Formula  Space group  Case  Theory  Remark  Calculated E<sub>gap</sub> [eV]  measured
A-type O<sub>3</sub>Pr<sub>2</sub>  -  at the r2SCAN geometry  PBEsol with Hubbard-I f levels  probably, if the other bands' is wider than in PBEsol  4.70  band gap = 3.5 eV (optical spectra)
Cr<sub>2</sub>Na<sub>2</sub>O<sub>7</sub>  C2/m, No. 12  -  HSE06  -  3.77  -
Cl<sub>6</sub>LiRbTh  P-31c, No. 163  -  HSE06  -  6.71  -
Co2AlCu  P4mm  -  HISS  -  0.00  -
Hg2Mg5S4Se3  R3m  +4.5% biaxial strain in the (11-20) plane  HSE06  -  0.85  -
TlMoCl6  R-3m  -  HSE06  -  1.04  -
Pt<sub>5</sub>Sn<sub>5</sub>Ta<sub>4</sub>  I-4, No. 82  -  HSE06  -  1.45  -
B<sub>2</sub>GeIr<sub>5</sub>Mn<sub>2</sub>  P4/mbm, No. 127  -  r2SCAN  -  0.00  -
Br<sub>6</sub>InMnRb<sub>2</sub>  Fm-3m, No. 225  -  r2SCAN+U+rVV10  -  0.00  -
GaIn<sub>3</sub>SSe<sub>2</sub>Te  P1, No. 1  -  HSE06+D3  -  1.28  -
CaAl2Si2-type As<sub>2</sub>BaCd<sub>2</sub>  -  -  r2SCANh  -  1.13  band gap = 0.73 eV (powder, photoluminescence)
(Ag<sub>x</sub>Cu<sub>1−x</sub>)<sub>2</sub>CdGeS<sub>4</sub> (x = 0.75)  Pmn2<sub>1</sub>, No. 31  random substitutional alloy  HSE06  -  1.65  -
In<sub>2</sub>O<sub>9</sub>Pb<sub>2</sub>Si<sub>2</sub>  Pna2<sub>1</sub>, No. 33  -  HSE06  -  4.54  -
GeScSe<sub>3</sub>  Cmc2<sub>1</sub>, No. 36  ε<sub>biax</sub> = +0.5% in the (010) plane  HSE06  -  0.00  -
orthorhombic perovskite NdO<sub>3</sub>Sc  -  at the r2SCAN geometry  an optimally tuned hybrid  4f levels left out  6.75  NdO3Sc (Pnma): optical gap = 5.52 eV (extrapolated as a direct edge, at an unstated temperature, by spectroscopic ellipsometry, on a film)
SrO2  Pnma  -  G0W0 with spin-orbit coupling  -  5.86  -
MgPd<sub>4</sub>Te  Amm2, No. 38  -  r2SCAN  -  0.00  -
Co<sub>2</sub>O<sub>6</sub>PdRh  R3, No. 146  -  vdW-DF2  -  0.00  -
SrCuTe0.233S0.767F  P4/nmm  random alloy  HSE06  -  2.74  -
Ga2MnWO8  Cmmm  -  HSEsol  -  1.82  -
Au<sub>2</sub>GaInSe<sub>4</sub>  I-4, No. 82  -  HSE06  -  0.00  -
CuGeSiTa  P4/nmm, No. 129  -  optB88-vdW  -  0.00  -
wurtz-kesterite Li<sub>2</sub>S<sub>4</sub>SnZn  -  -  HSE06  -  3.37  band gap = 2.87 eV (powder, diffuse reflectance)
IrRh<sub>2</sub>Ta<sub>3</sub>  P4/mmm, No. 123  -  r2SCAN  -  0.00  -